First-principles data

When Ti₂CN (P4/mmm) is calculated with PET-OMAD-S (machine-learned potential), the mean linear thermal expansivity at 300 K is 6.888 ×10⁻⁶ K⁻¹, the overall Grueneisen parameter (T = 300 K) is 1.767, the constant-pressure heat capacity at 300 K is 70.48 J/(mol K) and the standard entropy at 298.15 K is 52.72 J/(mol K). Experimentally, TiC0.5N0.5 (alloy, Fm-3m) has a linear thermal expansion coefficient of 8.8 10⁻⁶/K (298 to 1273 K, high-temperature powder XRD).
We ran PBEsol on CaSr2Bi2 (P-3m1) and found that its standard entropy at 298.15 K is 242.55 J/(mol K).
We ran PET-OMAD-S (machine-learned potential) on HgZn₂SSe₂ (I4̄m2) and found that its lowest zone-centre optic mode frequency (negative when imaginary) is 29.21 cm-1, its mean linear thermal expansivity at 300 K is 5.474 ×10⁻⁶ K⁻¹, its overall Grueneisen parameter (T = 300 K) is 0.605, its constant-pressure heat capacity at 300 K is 141.90 J/(mol K) and its standard entropy at 298.15 K is 232.98 J/(mol K).
We ran PBE on AlB2-type vanadium diboride (VB2) and found that its lowest zone-centre optic mode frequency (negative when imaginary) is 467.6 cm-1, its mean linear thermal expansivity at 300 K is 5.782 ×10⁻⁶ K⁻¹, its basal-plane linear expansion coefficient α_⊥ at 300 K is 3.533 ×10⁻⁶ K⁻¹, its linear thermal expansion coefficient parallel to the c axis at 300 K is 10.28 ×10⁻⁶ K⁻¹, its overall Grueneisen parameter (T = 300 K) is 1.499 and its constant-pressure heat capacity at 300 K is 46.47 J/(mol K). When VB2 (P6/mmm) is measured, the linear thermal expansion coefficient is 7.6 10⁻⁶/K (300 to 1300 K), the linear thermal expansion coefficient is 4.7 10⁻⁶/K (in the basal plane, 300 K, high-temperature X-ray powder diffraction), the linear thermal expansion coefficient is 7.6 10⁻⁶/K and the heat capacity is 47 J/(mol K) (298.15 K).
When KLi₄Br₅ (P2₁) is calculated with a learned potential, harmonic, on a structure that the potential relaxed and DFT didn't, the MLIP ratio of the top to the bottom of the first phonon gap (1 if gapless) is 1.06, the ZPE (MLIP) is 32.4 meV per atom and the vibrational entropy at 298 K by a learned potential is 384 J/(mol K).
We ran r²SCAN+rVV10, harmonic, at constant volume on claudetite I (arsenious oxide) (As2O3) and found that its lattice specific heat at 298 K in the harmonic approximation (r2SCAN) is 94.5 J/(mol K). Measurements on it find a heat capacity of 97 J/(mol K) (claudetite, 298 K).
We ran PBEsol on CdHgSeTe (P3m1) and found that its lowest zone-centre optic mode frequency (negative when imaginary) is 23.84 cm-1, its mean linear thermal expansivity at 300 K is 4.389 ×10⁻⁶ K⁻¹, its basal-plane linear expansion coefficient α_⊥ at 300 K is 5.581 ×10⁻⁶ K⁻¹, its linear thermal expansion coefficient parallel to the c axis at 300 K is 2.006 ×10⁻⁶ K⁻¹, its overall Grueneisen parameter (T = 300 K) is 0.465 and its constant-pressure heat capacity at 300 K is 97.44 J/(mol K).
When NaCl-type strontium monosulfide (SrS) is calculated with PBEsol, the mean linear thermal expansivity at 300 K is 13.35 ×10⁻⁶ K⁻¹, the overall Grueneisen parameter (T = 300 K) is 1.446, the constant-pressure heat capacity at 300 K is 48.10 J/(mol K) and the standard entropy at 298.15 K is 67.78 J/(mol K). Measurements on it find a linear thermal expansion coefficient of 14 10⁻⁶/K (rock salt, 298 K), a heat capacity of 48.7 J/(mol K) (298 K) and a standard entropy of 68 J/(mol K) (cubic).
When rutile germanium(IV) oxide (GeO2) is calculated with PET-OMAD-S (machine-learned potential), the mean linear thermal expansivity at 300 K is 5.531 ×10⁻⁶ K⁻¹, the overall Grueneisen parameter (T = 300 K) is 1.194, the constant-pressure heat capacity at 300 K is 52.50 J/(mol K) and the standard entropy at 298.15 K is 42.66 J/(mol K). Experimentally, it has a linear thermal expansion coefficient of 4.51 10⁻⁶/K (tetragonal, 300 K, directional average), a Grüneisen parameter of 1.166 (rutile, 293 K, thermal, from Hill average bulk modulus, ultrasonic pulse), a heat capacity of 50.4 J/(mol K) (rutile, 293 K) and a standard entropy of 39.71 J/(mol K) (crII, 298.15 K).
We ran harmonic phonons (r²SCAN+U, with PBE+U's Born charges) on PbSb2O6-type manganese(II) antimonate (MnSb2O6) and found that its vibrational entropy at 298 K (r2SCAN+U) is 160.2 J/(mol K), its min ω_ph(q) over cell-doubling q (r2SCAN+U, < 0 if imaginary) is 69 cm-1, its ratio of upper to lower edge of the lowest phonon band gap (r2SCAN+U, 1 if no gap) is 1.16, its r2SCAN+U wavenumber of the highest optical mode at Γ excluding the non-analytical term is 657 cm-1, its r2SCAN+U most negative phonon frequency (0 if no imaginary modes) is 0 cm-1 and its r2SCAN+U frequency of the lowest zone-center optical mode (imaginary reported as negative) is 127 cm-1.
We ran PBEsol, quasi-harmonic to first order, at constant pressure, with the electrons' part, if any on PrRhAs (I4₁md) and found that its C_p at 300 K (PBEsol) is 74.1 J/(mol K).
When Cs2Rh3Nb3Te12 (P1) (element: Cs) is calculated with a learned potential, harmonic, on a structure that the potential relaxed and DFT didn't, the MLIP ratio of the top to the bottom of the first phonon gap (1 if gapless) is 1.04, the ZPE (MLIP) is 24.8 meV per atom, the vibrational entropy at 298 K by a learned potential is 812 J/(mol K), the MLIP-predicted mean cesium phonon frequency is 46 cm-1 and the single-axis rms vibrational amplitude of cesium at 298 K with a machine learning interatomic potential is 0.208 Å.
When Heusler ZrCu₂Al (Fm3̄m) is calculated with PET-OMAD-S (machine-learned potential), the lowest zone-centre optic mode frequency (negative when imaginary) is 128.5 cm-1, the mean linear thermal expansivity at 300 K is 13.03 ×10⁻⁶ K⁻¹, the overall Grueneisen parameter (T = 300 K) is 1.876, the constant-pressure heat capacity at 300 K is 95.76 J/(mol K) and the standard entropy at 298.15 K is 136.00 J/(mol K).
When hexagonal close-packed rhenium (Re) is calculated with PET-OMAD-S (machine-learned potential), the lowest zone-centre optic mode frequency (negative when imaginary) is 113.8 cm-1, the mean linear thermal expansivity at 300 K is 6.855 ×10⁻⁶ K⁻¹, the basal-plane linear expansion coefficient α_⊥ at 300 K is 4.381 ×10⁻⁶ K⁻¹, the linear thermal expansion coefficient parallel to the c axis at 300 K is 11.80 ×10⁻⁶ K⁻¹, the overall Grueneisen parameter (T = 300 K) is 2.477 and the constant-pressure heat capacity at 300 K is 24.47 J/(mol K). In experiments on Re (P63/mmc), the linear thermal expansion coefficient is 6.63 10⁻⁶/K (hcp), the linear thermal expansion coefficient is 6.7 10⁻⁶/K (hcp (A3), in the basal plane, 293 to 773 K), the linear thermal expansion coefficient is 6.25 10⁻⁶/K (along c, 293 to 1200 K), the Grüneisen parameter is 2.44 and the heat capacity is 25.7 J/(mol K) (hexagonal, 298 K).
When NaMgAs (P4/nmm) is calculated with PET-OMAD-S (machine-learned potential), the standard entropy at 298.15 K is 104.16 J/(mol K).
When TaHfC₂ (P3̄m1) is calculated with PBEsol, the standard entropy at 298.15 K is 89.72 J/(mol K).
When GaBP2 (R3m) is calculated with PET-OMAD-S (machine-learned potential), the lowest zone-centre optic mode frequency (negative when imaginary) is 115.8 cm-1, the mean linear thermal expansivity at 300 K is 4.830 ×10⁻⁶ K⁻¹, the basal-plane linear expansion coefficient α_⊥ at 300 K is 6.650 ×10⁻⁶ K⁻¹, the linear thermal expansion coefficient parallel to the c axis at 300 K is 1.191 ×10⁻⁶ K⁻¹, the overall Grueneisen parameter (T = 300 K) is 0.760 and the constant-pressure heat capacity at 300 K is 77.44 J/(mol K).
When ZrV₂O₆Br₂ (P3̄m1) is calculated with PBEsol, harmonic, the ratio of upper to lower edge frequency of the lowest phonon band gap (PBEsol, 1 if no gap) is 1.12, the phonon zero-point energy (ZPE) with the PBEsol functional is 60.1 meV per atom, the S_vib (298 K, PBEsol) is 285 J/(mol K) and the PBEsol harmonic phonon heat capacity C_V at 298 K is 218 J/(mol K).
We ran PET-OMAD-S (machine-learned potential) on cubic diamond (carbon) (C) and found that its mean linear thermal expansivity at 300 K is 1.291 ×10⁻⁶ K⁻¹, its overall Grueneisen parameter (T = 300 K) is 0.851, its constant-pressure heat capacity at 300 K is 6.540 J/(mol K) and its standard entropy at 298.15 K is 2.518 J/(mol K). Experimentally, it has a linear thermal expansion coefficient of 1 10⁻⁶/K (diamond, below 500 C), a Grüneisen parameter of 1.1 (diamond, 293 K, from expansion), a heat capacity of 6.11 J/(mol K) (diamond, 300 K, type IIa) and a standard entropy of 2.38 J/(mol K) (298.15 K, evaluated compilation).
When Hf₅GaSn₃ (P6₃/mcm) is calculated with PBEsol, quasi-harmonic to first order, at constant pressure, with the electrons' part, if any, the C_p at 300 K (PBEsol) is 223.2 J/(mol K).
When LaZn (Pm3̄m) is calculated with PBEsol, the mean linear thermal expansivity at 300 K is 11.28 ×10⁻⁶ K⁻¹, the overall Grueneisen parameter (T = 300 K) is 1.082, the constant-pressure heat capacity at 300 K is 50.94 J/(mol K) and the standard entropy at 298.15 K is 95.94 J/(mol K).
When HeNiO₂ (R3̄m) (element: He) is calculated with r²SCAN+rVV10, harmonic, at constant volume, the lattice specific heat at 298 K in the harmonic approximation (r2SCAN) is 72.4 J/(mol K).
We ran PBEsol, harmonic on ilmenite-type NiMnO₃ (R3̄) and found that its ratio of upper to lower edge frequency of the lowest phonon band gap (PBEsol, 1 if no gap) is 1.03, its phonon zero-point energy (ZPE) with the PBEsol functional is 74.6 meV per atom, its S_vib (298 K, PBEsol) is 74.0 J/(mol K) and its PBEsol harmonic phonon heat capacity C_V at 298 K is 90.5 J/(mol K).
We ran PBEsol on niobium monoarsenide (NbAs) (I4₁md) (under an applied pressure of 10 GPa) and found that its lowest zone-centre optic mode frequency (negative when imaginary) is 158.9 cm-1, its mean linear thermal expansivity at 300 K is 4.878 ×10⁻⁶ K⁻¹, its overall Grueneisen parameter (T = 300 K) is 1.394, its constant-pressure heat capacity at 300 K is 45.14 J/(mol K) and its standard entropy at 298.15 K is 50.32 J/(mol K). Experiment gives NbAs (Weyl semimetal phase, I41md) at ambient pressure a heat capacity of 46.08 J/(mol K) (single crystal, 300 K, thermal relaxation calorimetry).